Computed values

| Compound | Symmetry | System | Theory | Cell volume per atom [Å³ per atom] | observed |
|---|---|---|---|---|---|
| CdGa₄P₄S | #160 | - | HSE06 | 21.3 | - |
| MnPdNi4 | F-43m | spins parallel | BEEF-vdW | 12.6 | - |
| rocksalt OSr | - | - | MACE-MPA-0 (machine-learned potential) | 17.6 | volume = 17.01 Å³/atom (diffraction) |
| clinopyroxene CaFeO₆Si₂ | - | - | r2SCAN+U | 11.3 | volume = 11.23 Å³/atom (100 K, diffraction) |
| NiZn4 | P213 | - | r2SCAN | 13.0 | - |
| GaNaSe₂ | #122 | - | B1WC | 25.7 | - |
| Br₈CuGa₂Rb | #147 | - | r2SCAN+rVV10 | 29.2 | - |
| SnSi8C | R3m | -1.6% uniaxial strain along [11-20] | HSE06 | 19.2 | - |